Computed values

hexagonal NbSnS$_{2}$ (P6$_{3}$/mmc, #194)
functional: r²SCAN+rVV10
volume: 20.9 Å³/atom
experiment: volume = 20.78 Å³/atom (diffraction)